First-principles data

Li$_{2}$CO$_{3}$ (lithium carbonate) (Cmc2$_{1}$) was studied in r2SCAN meta-GGA, where its computed band gap equals 6.0 eV. Measurements on Li2CO3 (C2/c) find an optical gap of 7.5 eV (roughly, between 7.1 and 7.6 eV by the onset's assumed shape, at 295 K, by reflection electron energy loss spectroscopy).
Within DFT (PBE), TmNiBeSi (Cmcm) (remark: 4f levels left out) is found to have a computed band gap of 0.0 eV.
Within HSE06 hybrid DFT, Lu3GaO6 (R3) is found to have a computed band gap of 5.6 eV.
fcc Ir (Fm-3m) (at 5 GPa) was studied in MS2, where its computed band gap equals 0.0 eV. As measured, Ir (fcc, Fm-3m) at ambient pressure has a band gap of 0 eV (a metal, no gap).